{"formula": "C4H8ON3Cl (P21/c, 68 atoms per cell, 120 K, diffraction)", "source": "experimental", "conventional cell volume [Å³]": 660}
{"formula": "TlCl (CsCl type, Pm-3m, Z = 1)", "source": "experimental", "conventional cell volume [Å³]": 56}
{"formula": "Li8SnO6 (R-3, hexagonal axes, 45 atoms per cell, X-ray diffraction)", "source": "experimental", "conventional cell volume [Å³]": 394}
{"formula": "Mn4N (ε, face-centered cubic, Pm-3m, 5 atoms per cell)", "source": "experimental", "conventional cell volume [Å³]": 58}
{"formula": "Mn2O3 (corundum, R-3c, hexagonal axes, 30 atoms per cell)", "source": "experimental", "conventional cell volume [Å³]": 311}
{"formula": "Tl2CuH12S2O14 (P21/c, Z = 2, diffraction)", "source": "experimental", "conventional cell volume [Å³]": 688}
{"formula": "Sr3Sc2O5Fe2As2 (tetragonal layered Sr3Sc2O5Cu2S2 type, I4/mmm, Z = 2, powder XRD)", "source": "experimental", "conventional cell volume [Å³]": 445}
{"formula": "PrO2 (fluorite or antifluorite type, Fm-3m, 12 atoms per cell)", "source": "experimental", "conventional cell volume [Å³]": 158}
{"formula": "Cr2H12C3N2O7 (Pnma, Z = 4, 293 K, diffraction)", "source": "experimental", "conventional cell volume [Å³]": 961}
{"formula": "Al4Bi2O9 (Pbam, Z = 2, diffraction)", "source": "experimental", "conventional cell volume [Å³]": 357}
{"formula": "BaCe2MnS5 (I4/mcm, Z = 4, diffraction)", "source": "experimental", "conventional cell volume [Å³]": 869}
{"formula": "Cu3Sn (Cmcm, Z = 20, 293 K, diffraction)", "source": "experimental", "conventional cell volume [Å³]": 1140}
{"formula": "CuH8C4S2O12F6 (P-1, Z = 1, 293 K, diffraction)", "source": "experimental", "conventional cell volume [Å³]": 381}
{"formula": "NdYbSe3 (Cmcm, 20 atoms per cell)", "source": "experimental", "conventional cell volume [Å³]": 515}
{"formula": "Co2Nb (C15 Cu2Mg type, Fd-3m, Z = 8)", "source": "experimental", "conventional cell volume [Å³]": 309}
{"formula": "K2SnTe3 (Cmce, Z = 8, 170 K, diffraction)", "source": "experimental", "conventional cell volume [Å³]": 1730}